Computed values

With r²SCAN+rVV10 with HSE06 band edges, we obtain for the cubic Na2Se(111)/cubic CdS(110) heterointerface a barrier height for holes going from Na2Se to CdS of 0.275 eV and a barrier height for electrons going from CdS to Na2Se of 1.11 eV. With HSE, we obtain for interstitial Br in RbTi2Br9 [P2/c] a charge-state transition level (1+/0) referenced to the VBM of 1.86 eV, a charge-state transition level (1+/0) under the CBM of 0.83 eV, a charge-state transition level (0/1−) referenced to the VBM of 2.08 eV and a charge-state transition level (0/1−) under the CBM of 0.62 eV. Calculations on RuRhSr2O8 [P1] with r²SCAN yield an incompressibility of 62 GPa. Calculations on N vacancy in Hf2ON2 [I4/mmm] with DD-RSH-CAM (remark: further charges may be stable) yield a charge-state transition level (3+/2+) referenced to the VBM of 1.13 eV, a charge-state transition level (3+/2+) under the CBM of 2.73 eV, a charge-state transition level (2+/1+) referenced to the VBM of 1.70 eV, a charge-state transition level (2+/1+) under the CBM of 2.16 eV, a charge-state transition level (1+/0) referenced to the VBM of 3.82 eV and a charge-state transition level (1+/0) under the CBM of 0.04 eV. With PET-OMat-S (machine-learned potential), we obtain for ScLuB4 [Pmmm] a maximum phonon frequency at Γ (simulation cell) of 764.2 1/cm and an E_mix (ref. ScB2 and LuB2, both P6/mmm) of 10.87 meV/atom. With LAK, we obtain for hexagonal close-packed ruthenium a near-Fermi-level density of states (DOS, window half-width ≈ 0.2 eV) of 0.803 states/eV per atom and an avg. Fermi velocity vF of 6.796 10⁵ m/s. Calculations on LiHfPdAl [F-43m] with vdW-DF-cx yield a lowest zone-centre optic mode frequency (negative when imaginary) of 165.7 1/cm. Calculations on Tl2CuCdCl6 [I4/m] with HSE yield a largest sphere-integrated Cu moment magnitude of 0.66 μ_B. Calculations on ordered Ba0.5Ca0.5La3Sc2Mg2Ge4H3 [P4mm] with r²SCAN yield a density of 4.95 g/cm³, an E_compound − E_competing phases of 41 meV/atom, a cohesive energy of 3.96 eV/atom and a Fermi-level density of states of 0.15 per eV per atom. Calculations on p-type transport in SrBa2F6 [Immm] with r²SCAN+SOC (remark: The holes are so heavy that they may hop rather than move in bands, which the calculation assumes) yield a maximum PF/τ at 300 K of 11 ×10¹⁰ W/(m K² s), a maximum PF/τ at 600 K of 10 ×10¹⁰ W/(m K² s) and a maximum PF/τ at 900 K of 9.4 ×10¹⁰ W/(m K² s). Calculations on ordered Mg2.5Zn0.5Rh2 [P4/mmm] with r²SCAN yield an electric field gradient Vzz at Zn of -3.79 ×10²¹ V/m², an EFG asymmetry parameter η at the Zn site of 0.00, an absolute value of the nuclear quadrupole coupling constant of zinc of 11.2 MHz and a Zn NQR frequency ν_NQR (highest line) of 3.35 MHz. Calculations on Rb2SnTe3 [P-1] with r²SCAN+rVV10 yield a conduction-band density-of-states effective mass of 2.1 m_0, a conduction-band effective DOS at 300 K of 7.8e+19 cm⁻³, a ΔE to next CB of 0.47 eV, a hole effective mass of 1.3 m_0, a DOS effective mass m*_DOS (holes) of 3.3 m_0 and a NV (300 K) of 1.5e+20 cm⁻³. Calculations on ZnS [R3m] with PET-OMAD-S (machine-learned potential) yield a cell volume per atom of 19.2 Å3/atom. As measured, ZnS (16-layer polytype, P63mc) has a volume of 19.78 Å³/atom (diffraction). With HSE06+D3(BJ), we obtain for C4F12P2 [P-1] (at 1.5 GPa) (remark: without LO-TO splitting) a highest-frequency Γ mode without LO–TO splitting of 1241 1/cm. Calculations on ordered Cr3Al0.5Ga0.5N [Fm-3m] with r²SCAN yield a cell volume per atom of 10.9 Å3/atom. With r²SCAN+U, we obtain for MgAl2VO6 [P1] a vibrational Helmholtz energy A_vib at 50 K of 83 meV/atom, a vibrational Helmholtz energy A_vib at 100 K of 83 meV/atom, a vibrational Helmholtz energy A_vib at 200 K of 79 meV/atom, a vibrational Helmholtz energy A_vib at 298 K of 69 meV/atom, a vibrational Helmholtz energy A_vib at 600 K of 6 meV/atom and a vibrational Helmholtz energy A_vib at 1000 K of -131 meV/atom. Calculations on BiCdFeO4 [Cmcm] with r²SCAN+U yield an average electron effective mass of 1.90 m_0. Calculations on Cu2AgZn3 [P4/mmm] with HSE (remark: doubtful: it relaxed to a cell whose proportions differ from the given one's by over 8%) yield a theoretical band gap of 0.00 eV. Calculations on a random alloy of ZnSiAs0.219P1.781 [I-42d] with HSE yield a theoretical band gap of 1.92 eV. Calculations on Al4Zn3PtLa2 [P-4m2] with r²SCAN yield a N(EF) with SOC of 0.39 per eV per atom and a cohesive energy per atom with spin-orbit coupling (SOC) of 3.80 eV/atom. Calculations on hexagonal perovskite MgBa3Sb2O9 with r²SCAN yield an O 2p electron count per atom (filled states) of 5.2 and an occupied O 2p band center relative to the valence band maximum of -1.81 eV. Calculations on SiC(110) [F-43m] contacted by monoclinic HfTe3(10-1), fit 2 with r²SCAN+rVV10 with HSE06 band edges (remark: this method failed a lab check: a barrier's change between two metals on one substrate) yield a ΦBn of 0.534 eV and a ΦBp of 1.69 eV. With r²SCAN, we obtain for PdLaMgSi2 (100) [I-4m2] (10.4 Å film) a ⟨dNN⟩ of 2.598 Å, a film thickness measured between the outermost atomic centers of 8.936 Å and a minimum nearest-neighbour distance of 2.349 Å. Calculations on β-zinc pyrophosphate [C2/m] with r²SCAN yield an electronic dielectric constant of 3.04, an ionic dielectric constant ε_ion of 11.2, a refr. index of 1.74, a Δn of 0.030, a sub-bandgap reflectance of 0.074 and an electronic polarisability of 11.4 Å³ per formula unit.